DFT results

## Gd3Si5 deposited on Si(100), with Ge segregation
r2SCAN results
specific interface energy γ_i: 1.11 J m-2

## TiFeRhPt (space group I-4m2)
r2SCAN results
worst-axis resistivity scaling figure of merit ρ_0 × λ: 11.3 ×10⁻¹⁶ Ω m²
transport spin polarization: -12 %

## In3ZnPt2La3 (space group P-62m)
r2SCAN results
La-5d N(E_F) per eV per La atom: 0.48
La-4f N(E_F) per eV per La atom: 0.065
Pt-5d N(E_F) per eV per Pt atom: 0.13
Zn-3d N(E_F) per eV per Zn atom: 0.007
In-5s N(E_F) per eV per In atom: 0.028
In-5p N(E_F) per eV per In atom: 0.38

## Sr3S5H4 (space group P-3m1)
r2SCAN+rVV10 results
hole eff. mass (ab plane): 1.1 m0
c-axis hole mass m_h,c: 6.2 m0

## Mg2Te2O7 (space group Cm), O vacancy, site 4b at 0.39 0.19 0.68
HSE06 results
remark: From another starting structure this defect rearranged the whole cell, so a lower form exists, its energies are upper limits, and its levels may be wrong
(2+/0) thermodynamic transition level above the valence band edge: 1.85 eV
(2+/0) thermodynamic transition level below the conduction band edge: 2.64 eV

## CrMgCs2H6 (space group P-3m1), point defect v_Cs^0, 30-atom cell
TASK results
total spin magnetic moment of the cell: 6.999 μB
maximum local spin moment: 2.522 μB

## AlInP2 (space group Pmn2_1)
r2SCAN results
lowest q = 0 optical phonon frequency ν_opt (minus sign if imaginary): 58.67 cm⁻¹
mean κ_lat (T = 300 K): 31.30 W/m·K
mean κ_lat of the monoisotopic crystal at T = 300 K: 31.39 W/m·K

## SrBiO5N (space group Cm), electrons
HSE06+SOC results
Seebeck coefficient at 900 K and a carrier concentration of 1e+18 cm⁻³: -738 uV/K
Seebeck coefficient at 900 K and a carrier concentration of 1e+19 cm⁻³: -540 uV/K
Seebeck coefficient at 900 K and a carrier concentration of 1e+20 cm⁻³: -342 uV/K
Seebeck coefficient at 900 K and a carrier concentration of 1e+21 cm⁻³: -151 uV/K

## gamma-TeO2 (space group P212121), -3.6% uniaxial strain along [100], other dimensions held
r2SCAN results
lowest q = 0 optical phonon frequency ν_opt (minus sign if imaginary): 59.54 cm⁻¹
average high-frequency dielectric constant: 4.754
zero-frequency electronic refractive index (directional average): 2.180
expt.: unstrained TeO2 (P41212): refractive index 2.26 (at 633 nm); unstrained TeO2 (alpha, tetragonal paratellurite, P41212): electronic permittivity 5.38 (single crystal, along c, 300 K, FT-IR reflectance)

## tetragonal rutile SnO2, point defect Co_Sn, in the growth that favours it most
r2SCAN with HSE06 band edges results
remark: further charges may be stable
ΔE_f(q = +3) with the Fermi energy at the VBM: 1.58 eV
ΔE_f(q = +2) with the Fermi energy at the VBM: 1.42 eV
ΔE_f(q = +1) with the Fermi energy at the VBM: 1.05 eV
ΔE_f(q = 0) with the Fermi energy at the VBM: 1.84 eV
ΔE_f(q = -1) with the Fermi energy at the VBM: 3.83 eV
ΔE_f(q = -2) with the Fermi energy at the VBM: 7.00 eV

## Ta1.75Ru0.25O5 (space group C2/c), random alloy
r2SCAN results
mean nearest-neighbor Ta–O bond distance: 2.00 Å
mean nearest-neighbor Ru–O bond distance: 1.96 Å

## GeTe2 (space group I-42d), electrons
r2SCAN+SOC results
remark: The undoped crystal's own electrons and holes change the coefficient by 10 μV/K or more up to 10¹⁹ per cm³ at 600 K and up to 10¹⁹ at 900 K, and the second set's often at heavier doping and lower temperature too. Those values hang on the gap, and on giving electrons and holes the same relaxation time. r2SCAN usually makes a gap too narrow. HSE06 gives these bands a gap of 0.61 eV
Seebeck coefficient at 900 K and a carrier concentration of 1e+18 cm⁻³: -44 uV/K
Seebeck coefficient at 900 K and a carrier concentration of 1e+19 cm⁻³: -125 uV/K
Seebeck coefficient at 900 K and a carrier concentration of 1e+20 cm⁻³: -193 uV/K
Seebeck coefficient at 900 K and a carrier concentration of 1e+21 cm⁻³: -80 uV/K

## Nb2ZrZnO8 (space group P2), point defect Ti_Nb, site 1c at 0.5 0.52 0
r2SCAN with HSE06 band edges results
N_unpaired (q = +3): 0.00
N_unpaired (q = +1): 0.00
N_unpaired (q = 0): 1
N_unpaired (q = -1): 0.00

## ReBa2LiN4 (space group P2_1/m)
HSE06 results
computed direct band gap: 2.83 eV
computed band-gap energy (incl. SOC): 2.83 eV
computed min. direct gap (incl. SOC): 2.83 eV

## Pt3Ta/a-SiO2 interface
r2SCAN with HSE06 band edges results
remark: a learned potential made the glass; doubtful
φ_Bp: 4.465 eV

## JBW-type SiO2
r2SCAN results
computed direct band gap: 6.17 eV
expt.: SiO2 (P42/mnm): optical gap 8.75 eV (single crystal, 290 K, optical absorption threshold)

## Nb4TaHf (space group C2/m)
r2SCAN results
hyperbolic bandwidth: 0.00 eV
average interband ε₂ between 800 and 2500 nm: 40

## In3Pt/a-SiO2 interface
r2SCAN with HSE06 band edges results
remark: a learned potential made the glass; doubtful
φ_Bp: 5.238 eV

## Zr3Rh2 (space group P4/mmm)
r2SCAN results
R at λ = 450 nm: 41 %
R at λ = 550 nm: 53 %
R at λ = 633 nm: 61 %
R at λ = 650 nm: 63 %

## Pt3Rh3Mn2 (space group Pmmm)
r2SCAN results
electronic density of states N(E_F) with SO coupling: 0.70 per eV per atom
spin-orbit-corrected cohesive energy E_coh: 5.10 eV per atom

## PuBaNa2Cl8 (space group P2/m)
r2SCAN+U results
occupation n_5p per Ba atom: 6.0
occupied Ba 5p band centre relative to the VBM: -11.21 eV
occupation n_6d per Pu atom: 2.2
occupation n_5f per Pu atom: 4.8
occupied Pu 5f band centre relative to the VBM: -2.45 eV
occupation n_3p per Cl atom: 5.5

## Au2CaF8 (space group P4/mcc), at 300 K
r2SCAN results
lattice thermal conductivity (k_L): 1.5 W/m·K
κ_L (isotopically pure): 1.5 W/m·K
lattice contribution to the thermal conductivity with 100 nm grains: 1.3 W/m·K
lattice thermal diffusivity: 0.71 mm²/s
isochoric heat capacity per unit volume: 2.16 MJ/(m³ K)
anharmonic phonon line width in % of frequency (heat-capacity-weighted average): 4.6

## IrAg2KF8 (space group P2/m)
r2SCAN results
Ag spin moment magnitude (with SOC): 0.26 μB

## Ir4Os2Mo2TaLi3 (space group P-3m1)
r2SCAN+rVV10 results
crystal density: 15.48 g/cm^3
energy relative to competing phases: 72 meV/atom
E_coh per atom: 6.34 eV per atom
density of states at the Fermi level: 0.152 per eV per atom